Computed values

We ran DFT (LDA) on CsCl-type CaHg in Pm-3m, #221 and found that its mean linear thermal expansivity at 300 K is 18.82 ppm/°C, its Grüneisen γ(300 K) is 1.683, its Cp at 300 K is 50.70 J/(mol K) and its S(298.15 K) is 93.66 J/(mol K).

When Mg3Sb2 (P-3m1) is measured, the linear thermal expansion coefficient is 22.3 10⁻⁶/K (polycrystal, 300 to 773 K, dilatometry) and the heat capacity is 124.6 J/(mol K) (298 K). When Mg3Sb2 (hexagonal, P-3m1) is measured, the standard entropy is 136.6 J/(mol K) (298 K). When Mg3Sb2 in C2/m, #12 is calculated with PET-OMAD-S (machine-learned potential), the mean linear thermal expansivity at 300 K is 16.76 ppm/°C, the Grüneisen γ(300 K) is 1.468, the Cp at 300 K is 121.00 J/(mol K) and the S(298.15 K) is 188.65 J/(mol K).